Calculated properties

Task: estimate the DFT (r2SCAN) result for PdB11Si4 [P1, triclinic] (well-separated dopants).
Answer: minimum Pd–Pd separation 3.909 Å

Q: What does hybrid DFT (HSE06) give for 6R-PbI2 [R-3m, rhombohedral]?
A: The calculated direct band gap is 2.95 eV, the calculated Eg (with SOC) is 2.07 eV and the calculated spin-orbit-corrected direct band-gap energy is 2.07 eV.
As measured, PbI2 (P-3m1) has a band gap of 2.55 eV and a band gap of 2.4 eV.

Task: estimate the DFT (r2SCAN) result for ThRb5O5 [C2/m, monoclinic].
Answer: average Rb Bader charge 0.81 e, average Th Bader charge 2.63 e and average O Bader charge -1.33 e

Q: What does hybrid DFT (HSE06) give for SrSb2O6 [P63/mcm, hexagonal]?
A: The calculated E_gap is 4.69 eV.
In experiments on SrSb2O6 (P-31m), the band gap is 5.0 eV (powder, optical).

Q: What does r2SCAN+rVV10 give for 33ZrO2·31SiO2·19TiO2·17HfO2 glass (remark: a learned potential made the glass; this method failed its lab check; its conductivities tend to be low)?
A: The kAF (T = 600 K) is 0.989 W/m-K.

Task: estimate the r2SCAN shifted to the HSE06 gap result for VTaO5 [Pnma, orthorhombic].
Answer: direct absorption edge (α = 1 μm⁻¹) 3.98 eV, calculated absorption onset relative to the band gap 0.43 eV, direct absorption edge (α = 10 μm⁻¹) 4.32 eV, direct absorption coefficient at 589 nm 0.00 per μm and ideal PCE at 0.5 μm absorber thickness (direct transitions only) 0.2 %

Task: estimate the PET-MAD-S 1.6 (machine-learned potential) result for Mg4S2SeTe [P3m1, trigonal].
Answer: lowest ω_opt(Γ) (< 0 if imaginary) 26.82 cm⁻¹

Task: estimate the r2SCAN+rVV10 with HSE06 band edges result for O on the Sb site in AlZnSbTe [R3m, rhombohedral] (in the growth environment that most promotes this defect).
Answer: formation energy (EF = Eg/2) 3.06 eV

Task: estimate the hybrid DFT (HSE06) result for Te_P substitutional defect at the interface between Au(001) and InP(001) (1.43×10¹⁴ cm⁻²) (remark: a lone dopant may differ; an idealized interface; the same calculation in r2SCAN failed its lab check on Si and Ge).
Answer: ΔΦBn (doped − undoped) -0.35 eV

Task: estimate the DFT (r2SCAN) result for ThRu2 [Fd-3m].
Answer: mean Th on-site force constant 104 N/m and mean Ru on-site force constant 106 N/m

Q: What does r2SCAN+rVV10 give for MgBr2·9H2O [C2/c]?
A: The band gap pressure coefficient is 97.8 meV/GPa, the calculated volume deformation potential of the band gap aV is -1.66 eV, the calculated V(∂Eg^dir/∂V) is -1.52 eV and the incompressibility K is 16.9 GPa.

Task: estimate the DFT (r2SCAN) result for SnCu4Ca2Ge3 [P-4m2, tetragonal].
Answer: distance between the nearest copper and germanium atoms 2.38 Å, distance between the nearest copper and tin atoms 2.59 Å and distance between the nearest calcium and germanium atoms 3.16 Å